Compound  Space group  Case  observed  Theory  Remark  Result
AmMo$_{2}$O$_{7}$F  P2/c  -  -  DFT-r2SCAN  -  Mo–O nearest-neighbor distance 1.70 Å; Am–F nearest-neighbor distance 2.21 Å
Eu$_{3}$ReO$_{6}$  P2$_{1}$/c  -  -  DFT-r2SCAN  -  Drude plasma energy ħΩ_p 0.62 eV; root-mean-square Fermi velocity 0.50 ×10⁵ m/s; ρ$_{0λ}$ product 68.8 ×10⁻¹⁶ Ω m²; lowest plasma frequency ω$_{p}$ 0.54 eV; ω$_{p}$,max 0.67 eV; product of bulk resistivity and mean free path (ρ$_{0λ}$) along the optimal axis 60.0 ×10⁻¹⁶ Ω m²
SrPb$_{2}$  P$\bar{3}$m1  -  -  MS2  doubtful: it includes the strain energy of another functional's geometry  formation energy -0.42 eV/atom
HfZrSeS$_{5}$  Pm  electron transport  -  r2SCAN with spin–orbit coupling  The undoped crystal's own electrons and holes change the coefficient by 10 μV/K or more up to 10¹⁸ per cm³ at 900 K, and the second set's often at heavier doping and lower temperature too. Those values hang on the gap, and on giving electrons and holes the same relaxation time. r2SCAN usually makes a gap too narrow. HSE06 gives these bands a gap of 1.76 eV  Seebeck coefficient α for a doping density of 1e+18/cm³ at 600 K -660 uV/K; Seebeck coefficient α for a doping density of 1e+19/cm³ at 600 K -462 uV/K; Seebeck coefficient α for a doping density of 1e+20/cm³ at 600 K -267 uV/K; Seebeck coefficient α for a doping density of 1e+21/cm³ at 600 K -94 uV/K
SiTe  Cm  -  -  r2SCAN+rVV10  -  polar double-well depth (upper bound) 3.7 meV atom⁻¹; E$_{nonpolar}$ − E$_{polar}$ 3.7 meV atom⁻¹
Pb3Sb8S15  C2/c  -  -  r2SCAN+rVV10  -  electron DOS mass m$_{de}$ 1.4 m0; CB effective density of states at 300 K 4e+19 cm^-3; spacing of the two lowest CBs 0.01 eV; hole effective mass 1.4 m0; valence band DOS mass 1.4 m0; 300 K effective density of valence-band states N$_{V}$ 4.3e+19 cm^-3
Ba$_{3}$SiBr$_{2}$  Immm  on the lattice of Ba3SiCl2  -  DFT-PBEsol  -  density of electronic states g(E) within roughly 0.2 eV on either side of the Fermi level 0.436 states/eV per atom
Na$_{6}$VBr$_{6}$Cl$_{2}$  Fm$\bar{3}$m  -  -  DFT-HSE06  -  calculated band gap 4.27 eV
Tb on CdZnTe2(001)  -  -  -  DFT-r2SCAN  -  interface energy -2.04 J/m2
BaTi$_{2}$O$_{5}$  Pnma  -  -  DFT-r2SCAN  -  calculated volume deformation potential of the minimum direct band gap 1.02 eV; hydrostatic bulk modulus 99.0 GPa
Ca$_{2}$NiTe$_{4}$O$_{10}$Cl$_{2}$  P$\bar{1}$  -  -  r2SCAN+U  -  E_above_hull 0.0 meV atom⁻¹; density ρ 4.63 g/cm3; E$_{form}$ (SOC) -1.747 eV/atom
LiMg$_{2}$RuH$_{7}$  P6$_{3}$/mmc  -  volume = 9.28 Å³/atom (diffraction)  DFT-r2SCAN  -  cell volume per atom 9.1 Å³ per atom